DFT results

At the r²SCAN+D3(BJ) level, NbMoSSe3 in P3m1 shows a volume of 21 Å³ per atom.
At the DFT-r2SCAN level, Cs2ReClF5 in I4mm shows a volume of 23 Å³ per atom.
At the DFT-r2SCAN level, AgAu3Al in P21/c shows a volume of 18 Å³ per atom.
According to DFT-r2SCAN, NpCr2Ge2 in I4/mmm has a volume of 18 Å³ per atom.
According to MACE-MPA-0 (machine-learned potential), BaCaMnO4 in I4mm (+1% [001] uniaxial strain) has a volume of 14 Å³ per atom.
According to DFT-r2SCAN, LiAg2Zn in Fm-3m has a volume of 15 Å³ per atom.
At the r²SCAN+rVV10 level, NaGeSe2 in P2/m shows a volume of 26 Å³ per atom.
According to DFT-r2SCAN, Sc3RhAg in Cmcm has a volume of 19 Å³ per atom.
According to DFT-r2SCAN, SrCaNCl in P-6m2 has a volume of 21 Å³ per atom.
At the DFT-r2SCAN level, ScRuZn in Imma shows a volume of 16 Å³ per atom.
According to r²SCAN+rVV10, MgAs2O6 in P-31m has a volume of 10 Å³ per atom.
According to DFT-r2SCAN, CsCu3O2 in P-3m1 has a volume of 21 Å³ per atom. Measurements on it find a volume of 21.65 Å³/atom (diffraction).